Calculations on PdInSn [P42/mmc] with r2SCAN+D3(BJ)+SOC yield a volume per atom of 21.8 A^3/atom.
Calculations on a half-Heusler LiAuSb(111) slab (outermost layer Au, subsurface Sb) with r²SCAN yield an E_vac − E_F of 5.01 eV.
Calculations on BaLa(BO3)2 [R-3] with r²SCAN yield a B_0 of 74 GPa.
Calculations on AuSbSe [Cm] with r2SCAN+rVV10 yield an average Bader volume per Au atom of 23.8 Å^3, an average Bader volume per Sb atom of 24.3 Å^3 and an average Bader volume per Se atom of 25.0 Å^3.
With r²SCAN, we obtain for Mg3MnPt4 [Pmma] a formation energy from the elements of -0.83 eV atom⁻¹.
Calculations on Na3InP2 [Ibam] (-3% biaxial strain in (001), no Poisson relaxation) with DSH yield a calculated E_g of 1.97 eV. In experiments on unstrained Na3InP2 (P21/c), the band gap is 1.37 eV (powder, UV-Vis reflectance).
Calculations on HfSn2S5Se [Cm] with TM (remark: doubtful) yield a direction-averaged hole mass m_h (harmonic mean) of 0.461 m_e.
With r²SCAN, we obtain for Sc3B5O12 [Pmna] a formation energy from the elements of -3.10 eV atom⁻¹.